Computed values

Crystal & Space group & System & Theory & Remark & Result & experiment \\
\hline
orthorhombic MnFeSi₈ & Cmmm & - & BEEF-vdW & doubtful & magnetic moment 0.1 μB per atom & - \\
orthorhombic Ag₂GeTeS₂ & Imm2 & point defect V(Ag) & DD-RSH-CAM & - & transition level above valence band (0/-1) 0.03 eV; transition level below conduction band (0/-1) 1.23 eV & - \\
monoclinic Y₄Ga₂O₉ & P2₁/c & point defect V(O), site 4e, (x, y, z) = (0.32, 0.73, 0.39), μ limit with the lowest defect E_form & r²SCAN with HSE06 band edges & further charges may be stable & formation energy with Fermi level in mid gap -0.29 eV & - \\
triclinic C₈H₈BrNO₄S & P-1 & - & r²SCAN+rVV10 & - & nearest neighbours (H–O) 1.01 Å; nearest neighbours (H–N) 1.02 Å; nearest neighbours (C–H) 1.08 Å; nearest neighbours (C–O) 1.23 Å; nearest neighbours (C–C) 1.39 Å; nearest neighbours (O–S) 1.44 Å & - \\
orthorhombic YMnO₃ & - & - & r²SCAN+U & - & Curie temperature 103 K; mean field temperature 162 K; Curie Weiss temperature 162 K; magnon bandwidth 44 meV; spin wave stiffness 38 meV Å²; exchange stiffness 1.1 pJ/m & Curie-Weiss temperature -67 K (orthorhombic, magnetic susceptibility); YMnO3 (P63cm): highest magnon energy 16 meV (roughly, at 7 K, by inelastic neutron scattering, on a single crystal); YMnO3 (hexagonal, P63cm): Curie temperature 43 K (ferromagnetic phase in highly compressively strained regions with apical oxygen vacancies, film on Al2O3, from Curie-Weiss fit, SQUID magnetometry) \\
orthorhombic Ru₃CoAgAl₄ & Fmm2 & ε_biax = +3.6% in the (001) plane & PBEsol & - & volume 14 Å³ per atom & - \\
trigonal RbHo(SeO₄)₂ & P-3 & - & r2SCAN & - & nearest neighbours (Se–O) 1.61 Å; nearest neighbours (Ho–O) 2.22 Å; nearest neighbours (Rb–O) 3.18 Å & - \\
monoclinic CoAuInSb & P2/m & Pm configuration, 67% heteroatomic pairs & PBEsol+DMFT & - & largest lasting moment of a d shell in the paramagnet 0.255 μB; largest instantaneous moment of a d shell 1.428 μB; mass enhancement of the quasiparticles 1.403 & - \\
monoclinic Cr₃O₅(OH) & Cm & - & r²SCAN+U & - & magnetisation 0.88 T; spin polarisation at Fermi level 100 % & - \\
rhombohedral BiNi₂ScO₆ & R3 & - & r²SCAN+U and HSE06 & - & largest longitudinal e 0.72 C/m²; largest longitudinal d 3.5 pC/N; largest shear d 4.5 pC/N; size of hydrostatic d 2.5 pC/N; largest longitudinal g 27.1 mV m/N; largest thickness coupling k2 1.7 % & - \\
hexagonal SrFe₂Rh₃ & P6/mmm & - & r2SCAN & - & formation energy -0.1 eV per atom & - \\
monoclinic ZrSnS₄ & P2₁/m & two-dimensional crystal, 2 monolayers & rVV10 & - & cleavage energy 0.4 J/m² & - \\